Calculated properties

r2SCAN+rVV10 gives K<sub>3</sub>Au<sub>3</sub>Bi<sub>2</sub> in R-3m, No. 166 a net magnetic moment μ of 0.00 μ_B/atom.
LDA predicts that Ni<sub>2</sub>AuZn in P4/mmm, No. 123 (at a pressure of 5 GPa) has a net magnetic moment μ of 0.09 μ_B/atom.
PBEsol gives B2 TiCo in Pm-3m, No. 221 (+6.75% shear deformation between [001] and [110]) a net magnetic moment μ of 0.38 μ_B/atom.
r2SCAN gives Sc2MnAgC in P4/mmm (+1.5% shear strain between [001] and [110]) a net magnetic moment μ of 0.00 μ_B/atom.
r2SCAN gives Al<sub>2</sub>SbO<sub>5</sub>F in Pnma, No. 62 a net magnetic moment μ of 0.00 μ_B/atom.
r2SCAN gives chlorine trifluoride in P2<sub>1</sub>/c, No. 14 a net magnetic moment μ of 0.00 μ_B/atom.
mBEEF gives HfMnRhFe in P4<sub>2</sub>22, No. 93 a net magnetic moment μ of 1.15 μ_B/atom.
r2SCAN gives Fr<sub>2</sub>RbPdF<sub>6</sub> in I4/mmm, No. 139 a net magnetic moment μ of 0.00 μ_B/atom.
r2SCANh predicts that NdTiNbO<sub>6</sub> in P3, No. 143 (remark: 4f moments left out) has a net magnetic moment μ of 0.00 μ_B/atom.
r2SCAN+rVV10 predicts that Cs<sub>3</sub>PbCl<sub>7</sub> in P4/mbm, No. 127 has a net magnetic moment μ of 0.00 μ_B/atom.
In the lab, LuFe2O4 (charge-ordered layered rhombohedral-derived, R-3m) shows a saturation moment per atom of 0.4143 μB (magnetisation). r2SCAN+U gives LuFe<sub>2</sub>O<sub>4</sub> in Pm, No. 6 a net magnetic moment μ of 0.00 μ_B/atom.
r2SCAN predicts that Zr<sub>5</sub>Co<sub>2</sub>Pt in I4/mcm, No. 140 has a net magnetic moment μ of 0.00 μ_B/atom.
r2SCAN+rVV10 predicts that KAgPu2Cl8 in P2/m has a net magnetic moment μ of 0.00 μ_B/atom.
HSE06 predicts that magnesium tin nitride in P4/m, No. 83 has a net magnetic moment μ of 0.00 μ_B/atom.
r2SCAN predicts that Bi<sub>2</sub>NiCoO<sub>6</sub> in P2<sub>1</sub>/c, No. 14 has a net magnetic moment μ of 0.12 μ_B/atom.
r2SCAN gives Cd<sub>3</sub>Ta<sub>2</sub>O<sub>8</sub> in C2/c, No. 15 a net magnetic moment μ of 0.00 μ_B/atom.
HISS gives Hf4ZrCo5 in P4/mmm a net magnetic moment μ of 0.49 μ_B/atom.
r2SCAN gives the Ho-Fe-Al compound HoFe2Al in P63/mmc (remark: 4f moments left out) a net magnetic moment μ of 0.00 μ_B/atom.
HSE06 predicts that CrPt<sub>2</sub>Pd in P4/mmm, No. 123 has a net magnetic moment μ of 0.67 μ_B/atom.
r2SCAN+rVV10 gives CoTiW<sub>2</sub>S<sub>6</sub> in P-62m, No. 189 a net magnetic moment μ of 0.29 μ_B/atom.
r2SCAN predicts that Mg<sub>2</sub>Ti<sub>3</sub> in I4/mmm, No. 139 (remark: the magnetic order is undecided) has a net magnetic moment μ of 0.00 μ_B/atom.
r2SCAN predicts that LiGdW2O8 in P2/c has a net magnetic moment μ of 0.00 μ_B/atom.
r2SCAN predicts that Zr<sub>3</sub>RuO in Cmcm, No. 63 has a net magnetic moment μ of 0.00 μ_B/atom.
r2SCAN+rVV10 predicts that SrMg2N2 in P-3m1 has a net magnetic moment μ of 0.00 μ_B/atom.
r2SCAN gives Li3Rh2NpSe6 in C2/m a net magnetic moment μ of 0.00 μ_B/atom.
r2SCAN predicts that Nb7B2 in P4/mbm has a net magnetic moment μ of 0.00 μ_B/atom.
r2SCAN predicts that TiNbPd<sub>6</sub> in P4/mmm, No. 123 has a net magnetic moment μ of 0.00 μ_B/atom.
r2SCAN predicts that Ba<sub>7</sub>Ag<sub>2</sub>Au<sub>2</sub> in Imm2, No. 44 has a net magnetic moment μ of 0.00 μ_B/atom.
r2SCAN predicts that ilmenite-type MgIrO<sub>3</sub> (remark: the magnetic order is undecided) has a net magnetic moment μ of 0.20 μ_B/atom.
r2SCANh predicts that Cs<sub>7</sub>Li<sub>4</sub>TlTa<sub>4</sub>O<sub>16</sub> in Pm, No. 6 has a net magnetic moment μ of 0.00 μ_B/atom.
HSE06+D3 gives BHF<sub>2</sub> in Cmcm, No. 63 a net magnetic moment μ of 0.00 μ_B/atom.
r2SCAN+rVV10 predicts that Ca<sub>2</sub>TiS<sub>4</sub> in Pbam, No. 55 has a net magnetic moment μ of 0.00 μ_B/atom.